Computed values

[HSE06] triclinic As4TeSe5 in #1: calculated Eg^dir = 1.57 eV, calculated fundamental gap including spin–orbit effects = 1.23 eV; vs measured: As2Se2.5Te0.5 (alloy, amorphous): optical gap = 1.13 eV (298 K, photon energy where absorption coefficient is about 8 cm-1, optical transmission)
[revPBE+D3(BJ)] 3C-SiC, uniaxially strained by -1% along [110]: average volume per atom = 10.1 Å3/atom; vs measured: unstrained SiC (F-43m): volume = 10.35 Å³/atom (diffraction)
[r²SCAN+rVV10, averaged at 300 K] monoclinic HfSe3 in #11: avg. mh* = 0.71 m_e; vs measured: hole mass = 0.27 m_e (along b, nano-ARPES)
[r²SCAN+D3] Y2NBr3 in C2/m: crystallographic density Dx = 4.67 g/cm3, ΔE vs. competing phases = 10 meV per atom
[HSE06] cubic RbCdBr3 in #221: calculated bandgap = 1.97 eV
[PBEsol] tetragonal Al3AsSb2 in #119: formation energy from the elements = -0.20 eV atom⁻¹
[r²SCAN+rVV10] tetragonal KNi2BeAs in #139: crystallographic density Dx = 4.27 g/cm3, ΔE vs. competing phases = 67 meV per atom, cohesive energy Ec = 3.92 eV atom⁻¹, DOS at the Fermi level = 0.38 per eV per atom
[HSE06 with charged-cell correction] WSe2, doped with 10^20.7 cm⁻³ Nb, grown at 1100 °C with anion share 0.55: acceptor level measured from the valence-band edge = 0.139 eV
[phonons alone in r²SCAN, at 300 K] CsCl-type HoHg: mean free path of conduction electrons at 300 K with the r2SCAN meta-GGA = 4.5 nm
[PET-OMat-S (machine-learned potential)] cubic NiAg2Al in #216: lowest Γ-point phonon frequency excluding acoustic modes (imaginary reported as negative) = 126.9 cm-1
[r²SCAN+U] calcite-type FeBO3: average discharge voltage to a 1.5 V cutoff vs. Li metal = 2.14 V, capacity for lithium uptake on discharge to 1.5 V = 701 mAh/g, volume expansion on discharge to 1.5 V vs. Li metal = 60 %, capacity fraction attributable to Fe if fully reduced = 100 %
[r2SCAN] monoclinic Na4Ti11O24 in #12: net magnetization = 0.00 Bohr magnetons per atom
[PBE+D3(BJ)] monoclinic Hf3S5Te in #8, two-dimensional (2D) nanosheet, 1L nanosheet: cleaving energy = 0.37 J/m^2
[r2SCAN] KFe2Te3 in P21/m: net magnetization = 0.00 Bohr magnetons per atom
[r²SCAN+rVV10 with independent particles and r²SCAN+rVV10's gap] trigonal Ge2As2Te5 in #164: independent-particle electronic dielectric constant = 73.14, spread in the absorption edge across light polarizations = 0.04 eV
[r²SCAN+U] tetragonal NiNb2O6 in #136: crystallographic density Dx = 5.55 g/cm3
[PET-OMAD-S (machine-learned potential)] tetragonal MgZn2S3 in #119: lattice thermal conductivity at 300 K, averaged over x, y and z = 15.96 W m⁻¹ K⁻¹, in-plane (⊥ c) lattice thermal conductivity at 300 K = 17.73 W m⁻¹ K⁻¹, Tr(κL)/3 at 300 K with zero isotopic mass variance = 16.58 W m⁻¹ K⁻¹
[PBEsol, harmonic] trigonal SrCdBiH in #164, element: Sr: one-dimensional root mean square displacement of strontium atoms at 298 K (PBEsol) = 0.158 angstrom
[DD-r²SCANH with spin-orbit coupling] orthorhombic GeSi5P4 in #44: calculated bandgap = 1.52 eV
[r2SCAN] orthorhombic RbGaH2 in #63: crystallographic density Dx = 3.26 g/cm3
[PBEsol] NbMo in Pm-3m (remark: without LO-TO splitting): maximum zone-center phonon frequency (no LO-TO splitting) = 258 cm-1
[PBEsol] tetragonal ZrPd2Si2 in #139, cell parameters taken from ZrNi2Si2: mean nearest-neighbor separation = 2.338 angstrom, avg. NN distance at the Pd site (4 neighbors) = 2.302 angstrom
[r2SCAN] Ag2CuIn in P3m1, (11-20) surface, 8.9 Å film: work function Φ = 4.21 eV
[r²SCAN+rVV10] tetragonal Ba3FeS5 in #140: formation energy from the elements = -1.79 eV atom⁻¹
[GFN1-xTB (tight binding)] diamond cubic Sn, +0.5% biaxial strain parallel to (001): lowest Γ-point phonon frequency excluding acoustic modes (imaginary reported as negative) = 211.8 cm-1
[AM05] cubic Be4Te3S in #215: calculated bandgap = 1.76 eV
[r²SCAN+rVV10] trigonal PdHBr in #156: average volume per atom = 17.6 Å3/atom
[MEAM (force field)] face-centered cubic Ti, (111) biaxial strain, ε∥ = +1.6%, ε⊥ = 0: energy difference ΔE with respect to the unstrained lattice = 6.967 meV per atom, average in-plane stress (tensile positive) = 3.802 GPa
[LDA] rock-salt RbBr: average volume per atom = 37.1 Å3/atom; vs measured: volume = 40.65 Å³/atom (diffraction)
[PBE] NiAs-type PtBi in #194: average volume per atom = 23.7 Å3/atom; vs measured: volume = 22.13 Å³/atom (diffraction)
[r2SCAN] orthorhombic AuTaS3 in #63: bulk elastic modulus = 103 GPa
[r²SCAN+rVV10] Nowotny–Juza LiCdAs: shear modulus of elasticity = 34 GPa, Young's modulus (Y) = 85 GPa